At the r²SCAN+rVV10 level, KNiTeO6 (P312) shows a cell volume per atom of 14.3 Å³/atom.

At the PBEsol level, Ge$_2$TiSiN$_4$O$_2$ (P1, #1) shows a cell volume per atom of 14.0 Å³/atom.

At the r²SCAN+rVV10 level, spinel CdIn$_2$S$_4$ shows a cell volume per atom of 22.9 Å³/atom. Experiment gives it a volume of 22.48 Å³/atom (diffraction).

According to r2SCAN, OsSiSe (P21/c) has a cell volume per atom of 16.7 Å³/atom.

At the PBE+D3(BJ) level, BiSeCl (Pnma) shows a cell volume per atom of 27.5 Å³/atom.

According to r2SCAN, ZrO$_2$ (Pnma, #62) has a cell volume per atom of 11.8 Å³/atom. Measurements on ZrO2 (P21/c) find a volume of 11.72 Å³/atom (diffraction).

At the r2SCAN level, LiThSb (I4/mmm) shows a cell volume per atom of 26.1 Å³/atom.

According to LDA, InP has a cell volume per atom of 24.7 Å³/atom. When it is measured, the volume is 25.27 Å³/atom (diffraction).

According to PET-MAD-S 1.6 (machine-learned potential), D022 VAl$_3$ (I4/mmm, #139) (under 3 GPa) has a cell volume per atom of 14.1 Å³/atom.

According to r²SCAN+rVV10, Sn$_2$TeCl$_2$ (P$\bar{3}$m1, #164) has a cell volume per atom of 29.9 Å³/atom.

According to r2SCAN, LaCrC2 (Amm2) has a cell volume per atom of 14.8 Å³/atom.

According to r²SCAN+U, VO$_2$ (Pna2$_1$, #33) has a cell volume per atom of 11.0 Å³/atom. When VO2 (P21/c) is measured, the volume is 9.79 Å³/atom (diffraction).

According to PBEsol, MgRhH$_3$ (Pm$\bar{3}$m, #221) has a cell volume per atom of 8.4 Å³/atom.

At the rev-vdW-DF2 level, cuprite (Cu$_2$O) (-0.5% (001) biaxial strain) shows a cell volume per atom of 13.2 Å³/atom. Experimentally, unstrained Cu2O (Pn-3m) has a volume of 12.97 Å³/atom (diffraction).

At the r2SCAN level, SrPtIn$_4$ (Cmcm, #63) shows a cell volume per atom of 24.6 Å³/atom.

According to PBE, Li$_{10}$Mn$_2$O$_7$ (P$\bar{1}$, #2) has a cell volume per atom of 9.6 Å³/atom.

At the r²SCAN+rVV10 level, Rb$_2$AgCrCl$_6$ (P$\bar{3}$m1, #164) shows a cell volume per atom of 26.6 Å³/atom.

According to r2SCAN, Cs$_2$VO$_2$(AsO$_4$) (Pmc2$_1$, #26) has a cell volume per atom of 19.4 Å³/atom.

At the r2SCAN level, LuScS$_3$ (Fddd, #70) (without spin polarization) shows a cell volume per atom of 22.6 Å³/atom.

According to r2SCAN, LiBiF$_6$ (R$\bar{3}$, #148) has a cell volume per atom of 13.2 Å³/atom. Measurements on it find a volume of 13.55 Å³/atom (diffraction).

At the PBEsol level, KAgCdTe$_2$ (I$\bar{4}$m2, #119) shows a cell volume per atom of 29.9 Å³/atom.

At the PBE level, AgCu2In (P-6m2) shows a cell volume per atom of 18.5 Å³/atom.

According to r2SCAN, Y$_3$Ge$_5$ (Fdd2, #43) has a cell volume per atom of 21.5 Å³/atom.

According to r2SCAN, CsZnSb (P2$_1$/c, #14) has a cell volume per atom of 37.9 Å³/atom.